MnO2 (space group I4/m, tetragonal) by r2SCANh -> atomic volume 11.1 Å³/atom [experiment: volume 11.43 Å³/atom (diffraction)]
IRhTe (space group P3m1, trigonal) by vdW-DF-cx -> atomic volume 26.4 Å³/atom
AlN2Sc (space group R-3m, rhombohedral), (0001) in-plane biaxial strain of -1.6% by DFT-PBEsol -> frequency of the lowest Γ-point optical mode (negative values denote imaginary frequencies) 223.2 1/cm, mean phonon thermal conductivity κ_ph at a temperature of 300 K 32.80 W/(m·K), in-plane (⊥ c) lattice thermal conductivity at 300 K 33.49 W/(m·K), phonon thermal conductivity along the c-axis at 300 K 31.42 W/(m·K), direction-averaged lattice contribution to the thermal conductivity at 300 K with every element isotopically pure 32.81 W/(m·K)
cubic CdF2, at a pressure of 9 GPa by DFT-PBEsol -> atomic volume 12.2 Å³/atom [experiment: CdF2 (Fm-3m) at ambient pressure: volume 13.03 Å³/atom (diffraction)]
Mg2Sb (space group P-3m1, trigonal) by r2SCAN+rVV10 -> density 3.18 g/cc, ΔE vs. competing phases 125 meV atom⁻¹, cohesive energy per atom 2.43 eV per atom
AsPdSe (space group P2_13, cubic) by PET-OMAD-S (machine-learned potential) -> atomic volume 18.8 Å³/atom [experiment: volume 18.87 Å³/atom (diffraction)]
K3BN2 (space group P42/mnm) by r2SCAN+rVV10 -> ΔE_f -0.56 eV per atom
MgO2Zn (space group P-6m2, hexagonal), (0001) in-plane biaxial strain of +2% by GLLB-SC -> calculated direct band gap 3.708 eV [experiment: MgO2Zn (alloy, P63mc): band gap 4.5 eV (film)]
F4O3Ta2 (space group P4/m, tetragonal) by hybrid DFT (HSE06) (remark: without LO-TO splitting) -> top zone-centre optical mode 935 1/cm
Si5Sn3 (space group P-4m2, tetragonal) by PET-OMAD-S (machine-learned potential) -> C44 40.09 GPa, Poisson's ratio ν_H in the Hill approximation 0.286, hardness (Vickers, empirical estimate) 4.782 GPa, polycrystalline longitudinal sound velocity 5.064 km s⁻¹, shear sound speed (polycrystalline) 2.771 km s⁻¹, θ_D^el 314.6 K
LuTl (space group Pm-3m, cubic) by DFT (r2SCAN) -> density 12.33 g/cc, cohesive energy per atom 3.51 eV per atom, DOS at E_F 0.72 per eV per atom
CaPbS2 (space group P4/mmm, tetragonal) by vdW-DF-cx -> atomic volume 24.4 Å³/atom
Bi2O2Se (space group I4/mmm, tetragonal) by PET-OMAD-S (machine-learned potential) -> atomic volume 18.2 Å³/atom [experiment: volume 18.49 Å³/atom (diffraction)]
GaO(OH) (space group R3m) by DFT-PBEsol -> net spin moment 0.00 μ_B/atom
BaGeSi (space group P213) by DFT-PBE -> density 4.87 g/cc, ΔE vs. competing phases 39 meV atom⁻¹, cohesive energy per atom 3.82 eV per atom
AlLaO3 (space group P-6m2, hexagonal) by DFT-PBEsol -> frequency of the lowest Γ-point optical mode (negative values denote imaginary frequencies) 119.9 1/cm
Cl2CsLi (space group I-4m2, tetragonal) by hybrid DFT (HSE06) -> calculated electronic band gap 6.94 eV
Cu3Au-type NaPb3 by DFT (r2SCAN) -> density 9.13 g/cc, ΔE vs. competing phases -20 meV atom⁻¹, cohesive energy per atom 2.54 eV per atom, DOS at E_F 0.63 per eV per atom
CuO5Si2 (space group Ama2, orthorhombic) by r2SCAN+D4 (remark: the magnetic order is undecided) -> net spin moment 0.12 μ_B/atom
Ga2O7PSc (space group Cm, monoclinic), under uniaxial strain of -1.5% in the [010] direction by DFT (LDA) -> strain energy 1.013 meV atom⁻¹, longitudinal stress in uniaxial tension (+) or compression (−) -1.599 GPa
CaN2Ti (space group Pmmn, orthorhombic) by evGW0 from r2SCAN -> evGW0 direct band gap 2.22 eV
N3PaSn (space group R3c, rhombohedral) by hybrid DFT (HSE06) -> calculated E_g^dir 3.29 eV
zinc-blende GaSb (space group F-43m), +2% biaxial strain in the (001) plane by DFT-PBEsol -> G_Hill 30.49 GPa, E_VRH 75.17 GPa, strain energy 5.077 meV atom⁻¹, Poisson's ratio ν_H in the Hill approximation 0.233, polycrystalline longitudinal sound velocity 4.002 km s⁻¹, shear sound speed (polycrystalline) 2.362 km s⁻¹ [experiment: unstrained GaSb (F-43m): shear modulus 34.2 GPa (isotropic average of measured elastic constants), longitudinal speed of sound 4.3 km/s, transverse speed of sound 2.52 km/s; unstrained GaSb (cubic, F-43m): Young's modulus 76 GPa (298 K); unstrained GaSb (sphalerite, F-43m): Poisson's ratio 0.3]
GeO6Si2 (space group C2, monoclinic), (001) in-plane biaxial strain of -3% by DFT-PBEsol (remark: doubtful) -> hole conductivity effective mass (directional harmonic mean) 2.551 m_0
weberite-type Na2O7Te2 by DFT (r2SCAN) -> density 5.01 g/cc, ΔE vs. competing phases -51 meV atom⁻¹, cohesive energy per atom 3.80 eV per atom
AlB2Sc2 (space group Cmmm, orthorhombic) by DFT (r2SCAN) -> net spin moment 0.00 μ_B/atom
monoclinic GeP by hybrid DFT (HSE06) -> calculated electronic band gap 1.11 eV [experiment: band gap 0.9 eV]
zincblende GeSi by hybrid DFT (HSE06) -> calculated electronic band gap 1.13 eV [experiment: Si0.5Ge0.5 (alloy, amorphous): optical gap 1.45 eV (film, hydrogenated a-Si,Ge:H, about 50 at.% Ge, glow discharge, Tauc plot)]
AgNb2NiSe6 (space group R3m, rhombohedral) by r2SCAN+rVV10 -> ΔE_f -0.69 eV per atom
InGa3As4 (space group P-4m2) by hybrid DFT (HSE06) -> calculated direct band gap 0.775 eV [experiment: In0.25Ga0.75As (alloy, F-43m): band gap 1.18 eV (film, strained on GaAs, optical measurement)]
Cu3Ta2Ti2 (space group P6/mmm, hexagonal) by isotropic Eliashberg theory in PBEsol -> superconducting critical temperature T_c from the isotropic Eliashberg equations 2.7 K
Na2HgGeO4 (space group I-4) by DFT (r2SCAN) -> density 5.37 g/cc, ΔE vs. competing phases 46 meV atom⁻¹, cohesive energy per atom 3.75 eV per atom